First-principles data

Mg₂TeI₂ (space group No. 166) / r²SCAN+rVV10 / energy separation between the two highest valence bands 0.00 eV
Al2GeTe4 (space group I-4) / r²SCAN and r²SCAN+rVV10 (remark: signs depend on the cell's orientation) / electro-optic tensor element r51 -1.67 pm/V / electro-optic tensor element r41 -1.35 pm/V / electro-optic tensor element r13 -1.03 pm/V / electro-optic tensor element r63 0.62 pm/V
B-Nb₂O₅, Sn incorporated on the Nb sublattice (Sn_Nb) / HSE / no-phonon line energy for electron trapping by the defect in charge state 0 3.02 eV / relaxation energy E_rel (electron capture, initial charge 0) 1.54 eV / average phonon energy ⟨ħω⟩ for electron trapping at a defect of charge 0 50 meV / lower bound on the Huang–Rhys factor S for electron capture in charge state 0 31.0 / classical electron capture barrier for charge state 0 0.36 eV / emission peak energy for radiative electron capture in charge state 0 1.49 eV
Fe₆Co₂Pt₃Ni (space group No. 38), under biaxial strain of +2.25% in the (100) plane, other dimensions fixed / GGA-PBEsol / density of states within about 0.4 eV of the Fermi energy 0.998 states/eV per atom / spin polarization P close to the Fermi level -43.90 % / maximum local spin moment 2.822 μ_B / ⟨σ∥⟩ (tension positive) 8.982 GPa
HgZn₁₅Ga₂Al₂S₁₆Cl₁₂ (space group No. 81) / r²SCAN+rVV10 / compression modulus 31 GPa
CdZn₄Se₂Te₃ (space group No. 160), under uniaxial strain of +2% in the [11̄00] direction, other dimensions fixed / PET-OMat-S (machine-learned potential) / lowest q = 0 optical phonon frequency ν_opt (minus sign if imaginary) 23.81 cm⁻¹
ZnAl₂GeN₄ (space group No. 121) / DD-PBE0+SOC / calculated largest energy gap near the Fermi level 4.571 eV / calculated E_LUMO − E_HOMO 4.571 eV
LiLa2RuO6 (space group P21/c), +2.4% biaxial strain in the (001) plane, other dimensions held / GGA-PBEsol / maximum local spin moment 1.882 μ_B / median optical excitation energy 5.779 eV / strain energy per atom 8.890 meV atom⁻¹ / ⟨σ∥⟩ (tension positive) 5.124 GPa; vs experiment: unstrained LiLa2RuO6 (P21/c): ordered moment 2.2 μB (for Ru, give or take 0.2, by neutron diffraction)